DFT results

Formula & Space group & System & experiment & Method & Remark & Result \\
\hline
Cd2SeS & P-4m2 & Se on Cd's site, in the growth that favours it most & - & r2SCAN+rVV10 with HSE06 band edges & further charges may be stable & formation energy with Fermi level in mid gap 1.60 eV \\
glaserite-type Na$_3$Fe(PO$_4$)$_2$ & - & - & - & r2SCAN+U & - & mean Bader charge (Na) 0.89 e; mean Bader charge (Fe) 2.04 e; mean Bader charge (P) 3.86 e; mean Bader charge (O) -1.56 e \\
C$_2$H$_2$N$_6$O$_4$ & P2$_1$/c, No. 14 & at 4.5 GPa & C2H2N6O4 (P21/c) at ambient pressure: volume = 11.47 Å³/atom (293 K, diffraction) & HSE06+D3(BJ) & - & volume 9.3 Å³/atom \\
HfMoN & P-62m, No. 189 & - & - & r2SCAN & - & energy of formation -0.29 eV/atom \\
Nb$_5$Mo$_4$Al & P4/mmm, No. 123 & - & - & r2SCAN & - & calculated band gap 0.00 eV \\
KCuInCl$_6$ & C2, No. 5 & - & - & r2SCAN+rVV10 & - & electron mass (at 4° from [101]) 7.3 m_e; electron mass (along b) 8.0 m_e; electron mass (at 4° from [10−1]) 19 m_e \\
Ti$_4$NiGaC$_2$ & P-6m2, No. 187 & - & - & PBEsol & - & lowest optical phonon at the zone centre (negative if imaginary) 86.79 cm⁻¹ \\
MgBeSe$_2$ & Cm, No. 8 & - & - & r2SCAN & - & largest Pockels coefficient 0.85 pm/V; largest n3r 9.33 pm/V; largest n3r over the permittivity along the field 1.18 pm/V \\
La$_2$Cu$_3$AuGa$_4$ & P-4m2, No. 115 & - & - & r2SCAN & - & field gradient Vzz (La) 4.45 ×10²¹ V/m²; field gradient's asymmetry (La) 0.08; quadrupole coupling size (La) 22.2 MHz; highest NQR line (La) 4.75 MHz \\
MgCd$_3$Te$_4$ & I-42m, No. 121 & (102) surface, terminated by MgCd$_3$Te$_4$ over MgCd$_3$Te$_4$ & - & r2SCAN+rVV10 & - & tensile surface stress averaged over directions 0.3 N/m \\
h-BN & P63/mmc & Ge on B's site & - & HSE06 & The perfect crystal gains by a distortion that a defect or a carrier set off in another calculation, so it is probably unstable at 0 K, and these numbers are for the undistorted form & transition level above valence band (+1/0) 2.09 eV; transition level below conduction band (+1/0) 2.79 eV; transition level above valence band (0/-1) 2.80 eV; transition level below conduction band (0/-1) 2.07 eV \\
TaWZr2S8 & P3m1 & - & - & r2SCAN-L & - & density of states within about 0.4 eV of the Fermi level 0.337 states/eV per atom \\